Simulation summary

When interstitial Cl in amorphous InGaZnO4 (mean over sites, Fermi level at the valence band's top, against Cl2 molecules) is calculated with hybrid DFT (HSE06) (remark: this method failed its lab check; a learned potential made the glass), the ΔHf of the defect, charge state +1 is -0.25 eV, the ΔHf of the defect, charge state 0 is 1.70 eV and the ΔHf of the defect, charge state -1 is 2.87 eV. We ran r2SCAN+rVV10 on RbHg₂Cd₂As₃ (001) (No. 47) and found that its surface energy is 0.30 J m⁻². When C14H10ClN3Pt (C2/c) is calculated with r2SCAN+rVV10, the E above hull is 236 meV/atom, the crystal binding energy relative to isolated atoms is 5.29 eV/atom, the crystal density is 2.48 g/cm^3 and the ΔEf with SOC is -0.010 eV/atom. When PdZn₂Al₆ (No. 71) is calculated with DFT (r2SCAN) (remark: metallic, and in good metals electrons carry most of the heat), the ratio of bulk modulus to shear modulus is 1.87, the longitudinal sound velocity is 6.10 km/s, the transverse sound velocity is 3.41 km/s, the average elastic wave velocity vm is 3.80 km/s, the T_Debye is 438 K and the κL,min is 1.1 W/m·K. We ran rev-vdW-DF2 on tetrabromostannane (SnBr₄) (No. 121) and found that its calculated bandgap is 2.10 eV. When Ca₂LaNi (No. 38) is calculated with DFT (r2SCAN), the absorption cross section per unit volume of a small sphere in water from 400 to 700 nm is 31 μm²/μm³ and the absorption cross section per unit volume of a small sphere in water from 700 to 1350 nm is 6.8 μm²/μm³. When Ag6Au5Bi (Cmmm) is calculated with DFT (r2SCAN), the average Bader volume of Ag is 16.6 Å3, the average Bader volume of Au is 19.8 Å3 and the average Bader volume of Bi is 22.1 Å3. When AgAu4Sn (C2/m) is calculated with DFT (r2SCAN), the shear elastic modulus is 11.9 GPa, the Young's modulus (Y) is 34.3 GPa, the ν is 0.45, the crystal density is 15.2 g/cm^3, the modulus of hydrostatic compression is 105 GPa and the universal anisotropy index (5G_V/GR + KV/KR − 6) is 4.9. When LiScPdGe (No. 216) (at a temperature of 600 K) is calculated with DFT (r2SCAN), the ω at 50% κph accumulation is 66 cm-1 and the ω at 90% κph accumulation is 121 cm-1. When Mn3NiAs2 (Pmc21) is calculated with DFT (r2SCAN), the V/N is 14.9 A^3/atom. In the lab, GaTe (C2/m) shows a surface ionisation energy of 4.95 eV. When m-gallium monotelluride (201̄) (top layer Te, then Te and Te, from the bulk band edges) is calculated with hybrid DFT (HSE06), the surface ionization energy is 5.11 eV. When Zr3Rh2Ir (Cmmm) is calculated with DFT (r2SCAN), the crystal density is 10.5 g/cm^3. In experiments on NiTe2 (P-3m1), the volume is 22.94 Å³/atom (diffraction). We ran DFT (r2SCAN) on NiTe2 (Pa-3) and found that its V/N is 22.6 A^3/atom. We ran DFT (r2SCAN) on Mg₂Cu₂SbAs (No. 6) and found that its minimum Cu–As interatomic distance is 2.53 Å, its minimum Mg–Cu interatomic distance is 2.54 Å and its minimum Cu–Sb interatomic distance is 2.63 Å. When Ca₂CuAu₃Ga₄ (No. 115) is calculated with DFT (r2SCAN), the DOS at EF is 0.40 per eV per atom. We ran DFT (r2SCAN) on a-Sb₄₅Se₅₅ (remark: a learned potential made the glass) and found that its total dielectric constant (electronic + ionic) is 25.497.